[r2SCAN+rVV10] La12Mn3Al4Se28 in P1: Js = 0.029 T
[HSE06 hybrid DFT] polar orthorhombic HfO2 in Pca21, Ta-Zr pair (Ta_{Hf}–Zr_{Hf}) (remark: some electrons of Ta_Hf–Zr_Hf(-5) may be the host's own; Ta_Hf–Zr_Hf(-5) may not be converged; shallow levels aren't counted): lowest stable charge state q_min = -5 e
[r2SCAN meta-GGA] Pt3NiMn in Cmcm: resistivity × MFP, worst axis = 25.0 ×10⁻¹⁶ Ω m²
[r2SCAN meta-GGA] Sn4Ga3PdSr2 in P-4m2: average Bader charge of Sr = 1.42 e, average Bader charge of Pd = -0.88 e, average Bader charge of Ga = -0.29 e, average Bader charge of Sn = -0.28 e
[HSE06 hybrid DFT] GaAg2BO4 in I-4: a = 4.894 Å, length of lattice vector c = 7.547 Å, calculated density = 6.617 g/cm³, mean nearest-neighbor separation = 1.759 Å, min. internuclear distance = 1.485 Å
[r2SCAN meta-GGA] HfWSi in Pnma (remark: without LO-TO splitting): highest Γ-point phonon frequency = 418 cm⁻¹
[r2SCAN+rVV10] SnCu3O4 in Pnnm: ΔHf = -1.1 eV per atom
[r2SCAN meta-GGA] Ag3SiS4 in I-42m: incompressibility = 64 GPa
[r2SCAN+rVV10] Se40Ge29Te17In14 glass (remark: a learned potential made the glass; this method failed its lab check; its conductivities tend to be low): Allen–Feldman thermal conductivity κAF at T = 100 K = 0.153 W/mK, Allen–Feldman thermal conductivity κAF at T = 150 K = 0.163 W/mK, Allen–Feldman thermal conductivity κAF at T = 200 K = 0.167 W/mK, Allen–Feldman thermal conductivity κAF at T = 250 K = 0.169 W/mK, Allen–Feldman thermal conductivity κAF at T = 400 K = 0.171 W/mK, Allen–Feldman thermal conductivity κAF at T = 500 K = 0.172 W/mK
[HSE06 hybrid DFT] AlNi6Zr in P4/mmm, under 16 GPa (remark: without LO-TO splitting): highest Γ-point phonon frequency = 371 cm⁻¹
[r2SCAN+rVV10] ReCl6 in R-3: Re local moment = 0.67 Bohr magnetons
[r2SCAN meta-GGA] Pt2As in C2/m: ε2 at 3 eV excluding the intraband (Drude) term = 17, ε2 at 5 eV excluding the intraband (Drude) term = 9.4
[r2SCAN+rVV10] Fr2Au2S3 in C2/c: volume = 32 Å3/atom
[r2SCAN meta-GGA] Rb2CdNpO6 in Fm-3m: 450 nm reflectance = 28 %, 550 nm reflectance = 18 %, 633 nm reflectance = 14 %, 650 nm reflectance = 14 %
[r2SCAN+U+rVV10] VLiCs2I6 in C2/m: magnetization M = 0.0 μB/atom
[HSE06 hybrid DFT] HfNpS4 in C2/m: calculated Eg (direct) = 2.48 eV
[r2SCAN meta-GGA] Be5B12 in R3m, (01-12) surface: surface energy per unit area = 1.7 J m-2
[DFT (PBEsol)] chalcopyrite SnZnP2 in I-42d, -1% (001) biaxial strain: lowest zone-centre optic mode frequency (negative when imaginary) = 77.29 cm⁻¹, average lattice thermal conductivity at 300 K = 39.17 W/mK, phonon thermal conductivity perpendicular to the c-axis at 300 K = 37.69 W/mK, lattice thermal conductivity κL along c at 300 K = 42.15 W/mK, isotopically pure lattice thermal conductivity κ_pure at 300 K, averaged over x, y and z = 45.56 W/mK [measured: unstrained SnZnP2 (I-42d): thermal conductivity 4.2 W/(m K) (polycrystal, 300 K, flash thermal diffusivity)]
[r2SCAN meta-GGA] AmClF in P4/nmm: E above hull = 0.0 meV per atom, energy of cohesion = 4.72 eV per atom, calculated density = 8.38 g/cm³, spin-orbit-corrected formation energy per atom = -3.157 eV per atom
[r2SCAN meta-GGA] Ti10Si3Sb3 in P-62m: CIE L* = 78, a* = 0.00, color parameter b* = 8, C* (CIELAB color) = 8
[r2SCAN meta-GGA] Pd2EuP2 in I4/mmm, (103) surface, terminated by Pd over P: average surface stress (fxx + fyy)/2 (positive in tension) = 0.2 N/m
[r2SCAN meta-GGA] Zn2CdO3 in I-4m2, (100) surface, 5.0-Å-thick slab: CBM depth below vacuum = 4.5 eV
[r2SCAN meta-GGA] Zn2SeS in P3m1: slope of Eg(T) at 300 K from lattice expansion alone = -0.08 meV/K, band gap shift due to zero-point lattice expansion = -19 meV, thermal expansion contribution to the band gap renormalization at 300 K (including zero-point expansion) = -32 meV
[DFT (PBEsol)] Ga2AuRh4Mn in P4/mmm, Al on the Ga site (Al_{Ga}) (next to 4 Au and 8 Rh), 1-in-8 replacement: substitutional energy = -0.6 eV